DFT results

| formula | space group | case | theory | remark | formation enthalpy [eV/atom] | experiment |
|---|---|---|---|---|---|---|
| monoclinic rubidium lithium molybdate | Cc | - | DFT-r2SCAN | - | -2.31 | - |
| monoclinic Cr2 Li1 Se4 | P2/m | - | DFT-r2SCAN | - | -0.92 | - |
| Mn2Zn3Sb4 | Cmce | - | r²SCAN+rVV10 | - | -0.07 | - |
| monoclinic Ir1 O4 Sc1 | P2/c | - | DFT-r2SCAN | - | -2.01 | - |
| CaV$_{0.75}$Sn$_{0.25}$O$_{3}$ | Pnma | random alloy | r²SCAN+U | - | -2.84 | - |
| tetragonal Hf1 In2 Sc4 Zr1 | I4/mmm | - | MS-B86bl | - | -0.27 | - |
| InAlSe2 | I4/mcm | - | DFT-r2SCAN | - | -0.85 | - |
| trigonal O7 Rb2 Tl2 V2 | P$\bar{3}$m1 | - | r²SCAN+U | - | -2.12 | - |
| tetragonal Ru2 Zr3 | P4/mmm | - | DFT-r2SCAN | - | -0.56 | - |
| B11 ZrAg | - | - | PET-MAD (a learned potential that was trained on r²SCAN), at its own relaxed structure and not DFT's | - | -0.13 | - |
| hexagonal C2 In1 Si1 Ti4 | P$\bar{6}$m2 | - | rSCAN | doubtful: it includes the strain energy of another functional's geometry | -0.86 | - |
| rhombohedral Hf2 Pt1 V3 | R$\bar{3}$m | - | vdW-DF-C09 | doubtful: it includes the strain energy of another functional's geometry | -0.45 | - |
| rhombohedral Br6 Cs1 K2 Tl1 | R3 | - | r²SCAN+rVV10 | - | -1.41 | - |
| La(SeO4)Cl | C2/m | - | DFT-r2SCAN | - | -1.95 | - |
| hexagonal Al3 Ir2 Rh1 Zr3 | P$\bar{6}$2m | - | DFT-r2SCAN | - | -0.99 | - |
| rhombohedral Li$_{3}$CmSe$_{3}$ | R$\bar{3}$ | - | DFT-r2SCAN | - | -1.65 | - |
| orthorhombic Ba2 Ni1 O3 | Immm | - | r²SCAN+U | - | -2.26 | - |
| tetragonal Mg4 Se1 Te3 | P$\bar{4}$m2 | - | r²SCAN+rVV10 | - | -1.12 | - |
| tetragonal CZTS | I$\bar{4}$ | - | optB86b-vdW | - | -0.49 | formation enthalpy = -468 kJ/mol (at 298 K, by reaction calorimetry from simple sulphides) |
| trigonal Ca1 Cs2 F6 Zn1 | P$\bar{3}$m1 | - | DFT-r2SCAN | - | -3.19 | - |
| trigonal Al2 Bi2 Ga1 P1 | P3m1 | - | MS2 | doubtful: it includes the strain energy of another functional's geometry | 0.02 | - |
| monoclinic B2S3 | P21/c | - | DFT-PBEsol | - | -0.39 | formation enthalpy = -60.3 kcal/mol (298.15 K, crystalline) |
| rhombohedral Na8 O6 U1 | R$\bar{3}$ | - | r²SCAN+rVV10 | - | -1.98 | - |
| rhombohedral As4 Hg1 In4 Se1 | R3m | - | vdW-DF2 | - | -0.19 | - |
| orthorhombic O6 Rh1 W1 Y1 | Pna2$_{1}$ | - | DFT-r2SCAN | - | -2.43 | - |
| monoclinic Ba1 F1 Se1 | C2/m | - | r²SCAN+rVV10 | - | -2.95 | - |
| orthorhombic Al1 Mn1 V6 | Amm2 | - | DFT-r2SCAN | - | -0.10 | - |
| cubic Br6 Ca1 Pb1 Tl2 | Fm$\bar{3}$m | - | DFT-r2SCAN | - | -1.43 | - |
| Ag2Zn | I4/mmm | no spin | DFT-r2SCAN | - | -0.02 | - |
| rhombohedral Br3 Cl11 Cs2 W6 | R3 | - | DFT-r2SCAN | - | -1.12 | - |
| tetragonal Co1 Ge4 Ni1 | P4/mmm | - | DFT-r2SCAN | - | -0.08 | - |
| D88 Zr$_{5}$Si$_{3}$ | - | - | optB88-vdW | - | -0.78 | formation enthalpy = -613 kJ/mol |